Formula & Symmetry & System & Theory & Result & experiment \\
\hline
orthorhombic In$_7$N$_2$PAs$_4$ & Imm2 & tin-for-indium substitution (site 1 of 7), 7.14% Sn & r2SCAN & lattice parameter a 4.081 Å; b-axis lattice constant 4.109 Å; lattice constant c 39.91 Å; doped-site bond distance d$_{avg}$, averaged over the 2 nearest neighbours 2.217 Å; relative variation of the volume per atom 0.504 % & - \\
hexagonal Ag$_3$Sn & P6$_3$/mmc & - & r2SCAN & lattice parameter a 6.037 Å; lattice constant c 4.784 Å; volumetric mass density 9.729 g/cc; average nearest-neighbour interatomic distance 2.949 Å; minimum distance from Sn to its nearest neighbors 2.981 Å; longest Sn bond length in the first coordination shell 3.019 Å & a = 2.98 Å (hcp); Ag3Sn (Pmmn): density 9.83 g/cm³ (aged filings) \\
ScRhAu2 & I4/mmm & Zr substituting for Sc, 1 in 9 & r2SCAN & lattice parameter a 3.916 Å; lattice constant c 8.692 Å; doped-site bond distance d$_{avg}$, averaged over the 12 nearest neighbours 2.872 Å; relative variation of the volume per atom 0.138 % & - \\
Ta4Au & Fmmm & -1% biaxial strain in the (010) plane & r2SCAN & lattice parameter a 3.398 Å; b-axis lattice constant 4.603 Å; lattice constant c 22.55 Å; volumetric mass density 17.34 g/cc; average nearest-neighbour interatomic distance 2.808 Å; minimum distance from Ta to its nearest neighbors 2.804 Å & - \\
trigonal In$_2$Ga$_2$As$_3$Sb & P3m1 & at 2 GPa & r2SCAN & lattice parameter a 4.178 Å; lattice constant c 13.93 Å; volumetric mass density 5.644 g/cc; average nearest-neighbour interatomic distance 2.529 Å; minimum distance from In to its nearest neighbors 2.588 Å; longest In bond length in the first coordination shell 2.785 Å & - \\
monoclinic LiSnBr$_3$ & P2$_1$/m & - & r2SCAN & lattice parameter a 7.246 Å; b-axis lattice constant 4.344 Å; lattice constant c 10.22 Å; volumetric mass density 3.773 g/cc; average nearest-neighbour interatomic distance 2.669 Å; ∠(a, c) of the conventional cell 90.77 ° & - \\
half-Heusler TiPtSn & - & - & r2SCAN & lattice parameter a 6.190 Å & a = 6.16 Å (diffraction) \\
orthorhombic Y$_2$Pt$_3$CuGe$_4$ & C222 & nickel-for-platinum substitution (4-fold site), 1 in 9 & r2SCAN & lattice parameter a 5.922 Å; b-axis lattice constant 5.911 Å; lattice constant c 10.23 Å; doped-site bond distance d$_{avg}$, averaged over the 4 nearest neighbours 2.370 Å; relative variation of the volume per atom -1.168 % & - \\
orthorhombic NbNi$_3$ & Pmmn & - & PBE & lattice parameter a 4.254 Å; b-axis lattice constant 5.117 Å; lattice constant c 4.555 Å & a = 4.26, b = 5.116, c = 4.565 Å (diffraction, on the paper's own axes) \\
hexagonal Ti$_2$VC & P6$_3$/mmc & - & r2SCAN & lattice parameter a 2.957 Å; lattice constant c 14.03 Å; volumetric mass density 4.961 g/cc; average nearest-neighbour interatomic distance 2.287 Å & - \\
tetragonal Mg$_4$La$_5$Al & P4/mmm & - & r2SCAN & lattice parameter a 3.924 Å; lattice constant c 19.97 Å & - \\
orthorhombic ScMo$_2$AlIn$_3$ & Fmm2 & - & r2SCAN & lattice parameter a 5.532 Å; b-axis lattice constant 9.720 Å; lattice constant c 9.966 Å; volumetric mass density 7.540 g/cc; average nearest-neighbour interatomic distance 2.769 Å & - \\